With r2SCAN+rVV10, we obtain for non-crystalline ITO (Sn:In = 68:32) (remark: a learned potential made the glass) a phonon contribution to the entropy at 300 K of 2.45 k_B per atom and a ZPVE of 66.6 meV/atom.
With r2SCAN, we obtain for Mg6GaSn2 in Immm, no. 71 an E above hull of 22 meV/atom, an atomization energy per atom of 2.38 eV/atom, a DOS at E_F of 0.29 per eV per atom, a bare electronic specific heat coefficient γ of 6.12 mJ/(mol K²), a ρ_calc of 3.39 g/cm^3 and a ΔE_f with SOC of -0.205 eV/atom.
With r2SCAN, we obtain for CrMnNi2 in I4/mmm, no. 139 an E above hull of 20 meV/atom, an atomization energy per atom of 4.16 eV/atom, a DOS at E_F of 0.71 per eV per atom, a bare electronic specific heat coefficient γ of 6.68 mJ/(mol K²) and a ρ_calc of 7.94 g/cm^3.
Calculations on PuGa6 in P4/nbm, no. 125 with r2SCAN yield an E above hull of 0.0 meV/atom, an atomization energy per atom of 3.18 eV/atom, a DOS at E_F of 0.44 per eV per atom, a bare electronic specific heat coefficient γ of 7.21 mJ/(mol K²), a ρ_calc of 8.13 g/cm^3 and a ΔE_f with SOC of -0.275 eV/atom. In experiments on it, the formation enthalpy is -0.3525 eV/atom (solution calorimetry).